Simulation summary

When YNiSn4 (space group Cmmm) is calculated with r2SCAN, the states at the Fermi level is 0.37 per eV per atom. When Rb2Y2Se3S (space group P3m1) is calculated with r2SCAN+rVV10, the mean Bader basin volume (Rb) is 27.9 Å³, the mean Bader basin volume (Y) is 15.2 Å³, the mean Bader basin volume (Se) is 37.8 Å³ and the mean Bader basin volume (S) is 34.5 Å³. We ran r2SCAN on La4AgN (space group Pmmn) and found that its mean Bader basin volume (La) is 33.2 Å³, its mean Bader basin volume (Ag) is 39.0 Å³ and its mean Bader basin volume (N) is 15.8 Å³. When PdAu3In3Sn3 (space group P3m1) is calculated with r2SCAN, the interband ε2 (0.5 eV) is 77, the interband ε2 (0.75 eV) is 53, the interband ε2 (1 eV) is 45, the interband ε2 (1.25 eV) is 46, the interband ε2 (1.5 eV) is 37 and the interband ε2 (2 eV) is 27. When RbZr10O4N8 (space group P2_1/m) is calculated with r2SCAN, the volume is 14 Å³ per atom. When HfVNi2Cu2Al2 (space group P-4m2) is calculated with r2SCAN, the states at the Fermi level is 0.29 per eV per atom. When Mn2PdPt9 (space group P4/mmm) is calculated with r2SCAN, the electrons per atom (filled shells, Mn 3d) is 5.5, the band centre from the Fermi level (filled shells, Mn 3d) is -2.96 eV, the electrons per atom (filled shells, Pd 4d) is 9.3, the band centre from the Fermi level (filled shells, Pd 4d) is -2.75 eV, the electrons per atom (filled shells, Pt 5d) is 9.0 and the band centre from the Fermi level (filled shells, Pt 5d) is -3.44 eV. When ordered Sn0.6Ge0.1Si0.3 (space group R3m) (ε_biax = +3% in the (0001) plane) is calculated with HSE06, the calculated band gap is 0.0 eV. When RbNaPH (space group P3m1) is calculated with HSE06, the calculated least direct gap is 2.16 eV and the calculated band gap with spin-orbit coupling is 1.89 eV. We ran r2SCAN+rVV10 shifted to the HSE06 gap on CsSmSnS3 (space group P21/m) (remark: 4f levels left out) and found that its calculated onset above band gap is 0.09 eV, its onset of direct absorption at 10 per μm is 2.67 eV, its direct absorption at 589 nm is 5.3 per μm and its efficiency of an ideal solar cell 0.5 μm thick by direct absorption is 23.9 %. When Ta2Co2Au (space group P4/mbm) is calculated with r2SCAN, the interband ε2 (3 eV) is 22 and the interband ε2 (5 eV) is 13. When ordered Mg0.5Zn0.5F2 (space group Pnc2) is calculated with r2SCAN, the vibrational free energy (50 K) is 54 meV/atom, the vibrational free energy (100 K) is 53 meV/atom, the vibrational free energy (200 K) is 43 meV/atom, the vibrational free energy (298 K) is 25 meV/atom, the vibrational free energy (600 K) is -69 meV/atom and the vibrational free energy (1000 K) is -251 meV/atom. When LuMgAu2 (space group Fm-3m) is calculated with r2SCAN, the absorption of a small sphere in water (400 to 700 nm) is 41 μm²/μm³ and the absorption of a small sphere in water (700 to 1350 nm) is 1.4 μm²/μm³. We ran r2SCAN on Ba6Co25S27 (space group P-1) and found that its net magnetic moment is 0.0 μB per atom. When Cs2SnPbSe6 (space group P1) is calculated with HSE06 (remark: doubtful: it relaxed to a cell whose proportions differ from the given one's by over 8%), the mean electron effective mass is 0.76 electron masses. When Cu2ZnMnTe4 (space group I-42m) is calculated with r2SCAN+SOC, the orbital moments (spins along c, Cu) is 0.003 μB and the orbital moments (spins along a, Cu) is 0.004 μB. We ran r2SCAN on Nb5VRu6 (space group Immm) and found that its elastic constant (C44) is 88.1 GPa, its elastic constant (C55) is 109 GPa and its elastic constant (C66) is 84.2 GPa. When CaFe2O4-type BaLa2O4 (temperature: 300 K) is calculated with r2SCAN, the median speed (heat carriers along the worst direction) is 1.8 km/s and the median lifetime (heat carriers along the worst direction) is 14 ps. We ran PBEsol on KCd2GaSe4 (space group I-4) and found that its mean electron effective mass is 0.12 electron masses. We ran r2SCAN on the MgPt7Ge2(101) surface (space group I4/mmm) (Pt termination above Mg and, on the other side, Pt termination above Ge, Pt and Pt) and found that its mean surface energy is 1.68 J/m² and its mean tensile surface stress averaged over directions is 1.5 N/m. When Cd_Mo in Chevrel-phase Mo3Se4 (1 of 12 replaced) is calculated with OFR2 (remark: doubtful: it includes the strain energy of another functional's geometry), the substitution energy is 1.7 eV. We ran HSE06 on MgGeP2 (space group I-42d) and found that its lattice constant a is 5.754 Å, its lattice constant c is 10.61 Å, its density is 3.005 g/cm³, its mean distance to the nearest neighbour is 2.380 Å, its shortest distance from P to its first shell of neighbours is 2.328 Å and its longest distance from P to its first shell of neighbours is 2.537 Å. When MgGeP2 (sphalerite, F-43m) is measured, the density is 2.92 g/cm³ (298 K, X-ray). We ran r2SCAN on Zr2TiIr2 (space group Immm) and found that its field gradient Vzz (Zr) is 2.80 ×10²¹ V/m², its field gradient's asymmetry (Zr) is 0.46, its quadrupole coupling size (Zr) is 11.9 MHz, its highest NQR line (Zr) is 3.45 MHz, its field gradient Vzz (Ti) is 8.68 ×10²¹ V/m² and its field gradient's asymmetry (Ti) is 0.61. When C8H5NOS2 (space group Pna2_1) is calculated with r2SCAN+rVV10, the calculated least direct gap is 2.96 eV. When Ba2MgAg6Ga (space group R-3m) is calculated with r2SCAN, the unscreened plasma energy of free electrons is 3.42 eV, the least unscreened plasma energy over polarisations is 2.78 eV, the lowest plasmon is 7.73 eV, the plasmonic quality −ε1/ε2 at 633 nm is 1.0, the sunlight absorbed by an opaque piece is 33 % and the daylight through a 10 nm film is 43 %. When CsYZnTe2Se (space group Cmcm) is calculated with r2SCAN+rVV10, the field gradient Vzz (Cs) is 5.66 ×10²¹ V/m², the field gradient's asymmetry (Cs) is 0.01, the quadrupole coupling size (Cs) is 0.470 MHz, the highest NQR line (Cs) is 0.101 MHz, the field gradient Vzz (Y) is 2.34 ×10²¹ V/m² and the field gradient's asymmetry (Y) is 0.60. When Zr3InB (space group Pm-3m) is calculated with PET-OMat-S (machine-learned potential), the formation energy is -0.4 eV per atom. When manganous sulfite (space group P2_1/c) is calculated with r2SCAN+U, the electrons per atom (filled shells, Mn 3d) is 5.2, the band centre from the valence band top (filled shells, Mn 3d) is -2.26 eV, the electrons per atom (filled shells, S 3p) is 2.1, the band centre from the valence band top (filled shells, S 3p) is -5.61 eV, the electrons per atom (filled shells, O 2p) is 5.0 and the band centre from the valence band top (filled shells, O 2p) is -4.12 eV. When ScTaGa (space group P4/nmm) is calculated with PBEsol, the volume is 19 Å³ per atom. When SiC (space group Imm2) (at 8 GPa) is calculated with PBEsol on HSE06 bands+SOC (remark: doubtful), the hole mobility at 300 K (mean over directions) is 778.3 cm²/(V s). Experiment gives SiC (6-layer polytype, P63mc) at ambient pressure a hole mobility of 90 cm²/(V s) (300 K, handbook's upper value for pure samples). When RbKCdO2 (space group I4mm) (ε_biax = -1.5% in the (001) plane) is calculated with PBEsol, the volume is 22 Å³ per atom. We ran r2SCAN on the CuAu-I-type MnIr(001) surface (a half-occupied layer of Mn termination above Ir) and found that its tensile surface stress averaged over directions is 0.1 N/m.